Simulation summary

[r²SCAN+rVV10] Au2SiTe3 (Cmc21): formation energy = 0.03 eV/atom
[r²SCAN+U] Ba2ScMoO6 (I4/mmm, #139): formation energy = -3.12 eV/atom
[rVV10] Cd5SSe2Te2 (R3m, #160): formation energy = -0.49 eV/atom
[r²SCAN] Sc8Zr (Fmm2, #42): formation energy = 0.07 eV/atom
[GGA-PBEsol] IrNi (Pm-3m, #221): formation energy = 0.15 eV/atom
[RPBE] Ni2TiSn (Fm-3m, #225): formation energy = -0.40 eV/atom [observed: formation enthalpy = -187 kJ/mol (298 K, direct reaction calorimetry)]
[r²SCAN+rVV10] C16H13NO2 (P-1): formation energy = -0.08 eV/atom
[MACE-MPA-0 (machine-learned potential)] Ga5Al2As5Sb2 (R3m, #160): formation energy = -0.29 eV/atom
[GGA-PBEsol] Ge5Si2C (P3m1, #156): formation energy = 0.28 eV/atom
[r²SCAN+rVV10] Ba6As3O (Cmc21): formation energy = -1.54 eV/atom
[SCAN+rVV10] Zn2Sc2S2Se3 (P-3m1, #164): formation energy = -1.14 eV/atom
[mBEEF] silver arsenate (Ag3AsO4) (P-43n, #218): formation energy = -0.82 eV/atom [observed: formation enthalpy = -634 kJ/mol (at 298 K)]
[r²SCAN] MgZrPt2Al2 (P-3m1, #164): formation energy = -0.96 eV/atom
[r²SCAN] Fe2P-type Pt2Ge: formation energy = -0.36 eV/atom
[GGA-PBEsol] dicobalt boride (Co2B) (I4/mcm, #140): formation energy = -0.30 eV/atom
[r²SCAN] Zr2MoGa (P4/mmm, #123): formation energy = -0.34 eV/atom
[r²SCAN] ordered AgTe0.5S0.5 (P2_1, #4): formation energy = -0.03 eV/atom
[r²SCAN-L] Au12Cu3Zn (P4/mmm, #123) (remark: doubtful: it includes the strain energy of another functional's geometry): formation energy = -0.02 eV/atom
[r²SCAN+rVV10] Rb4VTe4 (P4_2/nmc, #137): formation energy = -1.00 eV/atom
[r²SCAN+D3(BJ)] BaBi2O4 (R-3m, #166): formation energy = -1.81 eV/atom
[PET-OMAD-S (machine-learned potential)] Ta4AlW5 (P4/mmm): formation energy = -0.02 eV/atom
[r²SCAN+rVV10] Na2Sn2Se3 (I2_13, #199): formation energy = -0.79 eV/atom
[revPBE+D3] tetragonal silver gallium sulfide: formation energy = -0.51 eV/atom [observed: formation enthalpy = -302.8 kJ/mol (298 K, EMF)]
[SevenNet-l3i5 (machine-learned potential)] Sr3GeO5 (P-43m, #215): formation energy = -2.52 eV/atom
[r²SCAN+rVV10] GdSI (Pmmn, #59): formation energy = -2.03 eV/atom
[RPA@r²SCAN] Mg2CoAl (P63/mmc): formation energy = -0.04 eV/atom
[r²SCAN] Fe3Al (Pm-3n): formation energy = -0.11 eV/atom [observed: Fe3Al (Fm-3m): formation enthalpy = -78 kJ/mol (assessed experimental data)]
[DFT-LDA] Al4SnSiS2 (I-4, #82): formation energy = -0.36 eV/atom
[N12] ordered HgSe0.125Te0.875 (P-42m, #111): formation energy = -0.15 eV/atom
[r²SCAN] Sr3MgAl (Cmcm): formation energy = -0.08 eV/atom
[PET-OMAD-S (machine-learned potential)] RbKNaRhH6 (P3m1, #156): formation energy = -0.36 eV/atom
[AM05] ScCoBC (Pmm2, #25) (remark: doubtful: it includes the strain energy of another functional's geometry): formation energy = -0.31 eV/atom